DFT results

r2SCAN+rVV10 predicts that Al₂MgAs₂Te₂ (P-3m1, no. 164) has a mean atomic volume of 26.2 Å³/atom. DFT (PBEsol) predicts that TlAu₃K₂ (P6₃/mmc, no. 194) has a mean atomic volume of 24.2 Å³/atom. Experimentally, GaLiSe2 (Pna21) has a volume of 22.98 Å³/atom (diffraction). r2SCAN+rVV10 gives GaLiSe₂ (I-42d, no. 122) a mean atomic volume of 23.0 Å³/atom. DFT (PBEsol) gives ordered Zr₀.₇₅Hf₀.₂₅N (Cmmm, no. 65) a mean atomic volume of 11.7 Å³/atom.